DFT (r2SCAN) gives Ba₂ErPuO₆ (barium erbium plutonium oxide) in C2/m, No. 12 (remark: 4f levels left out) an energy above the convex hull of 0.0 meV atom⁻¹, a mass density of 8.09 g/cm^3 and a net non-4f magnetic moment of 0.00 μB per formula unit.
DFT (r2SCAN) predicts that intermetallic La₂Pt₃Ga₄Sn in P4̄m2, No. 115 has a principal EFG component Vzz at the La site of 6.55 ×10²¹ V/m², a La quadrupolar asymmetry parameter ηQ of 0.54, a magnitude of the La quadrupole coupling constant of 32.6 MHz, a position of the highest-frequency peak in the lanthanum NQR spectrum of 6.78 MHz, a principal EFG component Vzz at the Sn site of -16.6 ×10²¹ V/m² and a Sn quadrupolar asymmetry parameter ηQ of 0.00.
DFT (r2SCAN) predicts that Sc₄OsCl₄ (scandium osmium chloride) in C2/c, No. 15 (temperature: 600 K) has a cubic-to-harmonic force ratio in percent at classical thermal displacements of 21, a four-phonon share of heat-carrying phonon scattering in per cent of 9 and a coherences' conductivity κC as a percentage of total lattice thermal conductivity of 23.
DFT (r2SCAN) gives MgRu4Sb12 in Im-3 a single-crystal elastic constant C11 of 155 GPa, a single-crystal elastic constant C12 of 70.1 GPa and a single-crystal elastic constant C44 of 24.0 GPa.
DFT (r2SCAN) gives MnFe14Ge in Cmmm a mass density of 7.92 g/cm^3.
LDA (VWN) gives NbP₂ (niobium phosphide) in Immm, No. 71 an electronic DOS in a window of about ±0.2 eV centered on the Fermi energy of 0.159 states/eV per atom.
DFT (r2SCAN) gives Cr₂YSi₂C in P4/mmm, No. 123 an Y 4d contribution to N(EF) in states per eV per Y atom of 0.54, a Cr 3d contribution to N(EF) in states per eV per Cr atom of 0.72, a Si 3p contribution to N(EF) in states per eV per Si atom of 0.14 and a C 2p contribution to N(EF) in states per eV per C atom of 0.15.
r²SCAN+rVV10 predicts that NbSe₂/ML PdSe₂ has an unrelaxed interfacial cleavage energy of 0.306 J m-2, a vertical separation dz at the interface of 3.10 Å, a contact work function of 5.79 eV and a sheet-induced vacuum level shift of -0.351 eV.
DFT (r2SCAN) gives intermetallic La₂Rh₂Zn in C2/c, No. 15 a (ρλ)_max (worst transport axis) of 27.1 ×10⁻¹⁶ Ω m².
DFT (r2SCAN) gives In₃Na₃SeS₅ in P31m, No. 157 (at 2 GPa) a minimum optical phonon frequency ω_min at the Γ point (imaginary modes negative) of 87.19 cm⁻¹.
DFT (r2SCAN) gives the (112̄0) facet of MgZn₄O₅ (magnesium zinc oxide) in P3m1, No. 156 (terminated by MgZn₄O₅ over MgZn₄O₅, from the bulk band edges) a surface electron affinity (EA) of 4.43 eV. In the lab, Zn0.8Mg0.2O (P63mc) shows a surface electron affinity of 3.7 eV (film, UPS and UV-vis Tauc gap).
r²SCAN+rVV10 gives Rb₃CuAu₂Cl₉ (rubidium copper gold chloride) in P3̄m1, No. 164 a calculated band gap in the presence of spin-orbit coupling of 0.00 eV.
DFT (r2SCAN) predicts that Ca₃Co₂Ge₇ (calcium cobalt germanide) in Cmmm, No. 65 has a principal EFG component Vzz at the Co site of 2.39 ×10²¹ V/m², a Co quadrupolar asymmetry parameter ηQ of 0.45, a magnitude of the Co quadrupole coupling constant of 24.2 MHz and a position of the highest-frequency peak in the cobalt NQR spectrum of 5.08 MHz.
DFT (r2SCAN) gives the orthorhombic MnBiO₃ (010) surface (terminated by BiO over O and, on the other side, terminated by O over Mn) a surface energy averaged over both terminations of 0.67 J m-2 and a mean direction-averaged surface stress (tensile positive) of 1.4 N/m.
r²SCAN+U gives paraelectric hexagonal MnYO₃ a mean combined spin moment of each Mn atom and the polarization it induces of 4 μ_B.
DFT (LDA) predicts that rock-salt InSe in Fm-3m (+3% uniaxial strain along [001]) has a minimum optical phonon frequency ω_min at the Γ point (imaginary modes negative) of 58.58 cm⁻¹.
DFT (r2SCAN) gives Y₃Pd₂Ge₃ (yttrium palladium germanide) in Cmcm, No. 63 a principal EFG component Vzz at the Pd site of 7.44 ×10²¹ V/m², a Pd quadrupolar asymmetry parameter ηQ of 0.05, a magnitude of the Pd quadrupole coupling constant of 119 MHz and a position of the highest-frequency peak in the palladium NQR spectrum of 35.6 MHz.
vdW-DF-C09 gives ZnCdTaN₃ (zinc cadmium tantalum nitride) in C2/m, No. 12 (remark: doubtful) a hole effective mass (harmonic mean over directions) of 0.575 m0.
DFT (PBEsol) predicts that ScAlN₂ (scandium aluminum nitride) in R3̄m, No. 166 (at 2.5 GPa) has a minimum optical phonon frequency ω_min at the Γ point (imaginary modes negative) of 223.1 cm⁻¹, a Tr(κL)/3 at room temperature of 30.60 W m⁻¹ K⁻¹, an in-plane (⊥ c) lattice thermal conductivity at room temperature of 30.78 W m⁻¹ K⁻¹, a lattice thermal conductivity κL along c at room temperature of 30.25 W m⁻¹ K⁻¹ and an isotopically pure lattice thermal conductivity κ_pure at room temperature, averaged over x, y and z of 30.61 W m⁻¹ K⁻¹.
DFT (PBEsol) predicts that TaPd5Zn4 in P4/mmm (remark: without LO-TO splitting) has a maximum zone-center phonon frequency (no LO-TO splitting) of 216 cm⁻¹.
DFT (r2SCAN) gives intermetallic Hf₄Ru₃Rh in I4/mmm, No. 139 (remark: metallic, and in good metals electrons carry most of the heat) a bulk/shear modulus ratio of 2.42, a longitudinal elastic wave velocity (vl) of 4.78 km/s, a sound velocity vT (shear mode) of 2.47 km/s, an average acoustic velocity of 2.76 km/s, a Debye temperature of 320 K and a lower limit of lattice thermal conductivity of 0.82 W m⁻¹ K⁻¹.
DFT (r2SCAN) predicts that Ag₃NbS₄ (silver niobium sulfide) in Pmn2₁, No. 31 has an electron effective mass mn* (density of states) of 4.4 m0, an effective DOS Nc (T = 300 K) of 2.3e+20 cm⁻³, a ΔE to next CB of 0.00 eV, a valence-band hole effective mass of 0.97 m0, a mdh* of 0.95 m0 and a VB effective density of states at room temperature of 2.3e+19 cm⁻³.
DFT (r2SCAN) predicts that FeCuP₆ (iron copper phosphide) in C2/m, No. 12 has a number of electrons in occupied 3d states per Fe atom of 7.1, a mean energy of the filled iron 3d states measured from the Fermi level of -2.02 eV, a number of electrons in occupied 3d states per Cu atom of 9.5, a mean energy of the filled copper 3d states measured from the Fermi level of -4.37 eV, a number of electrons in occupied 3p states per P atom of 3.4 and a mean energy of the filled phosphorus 3p states measured from the Fermi level of -4.48 eV.
DFT (r2SCAN) predicts that intermetallic La₅Pd₂Sn in I4/mcm, No. 140 has a magnetisation μ0M of 0.037 T and a degree of spin polarisation at the Fermi energy of 18 %.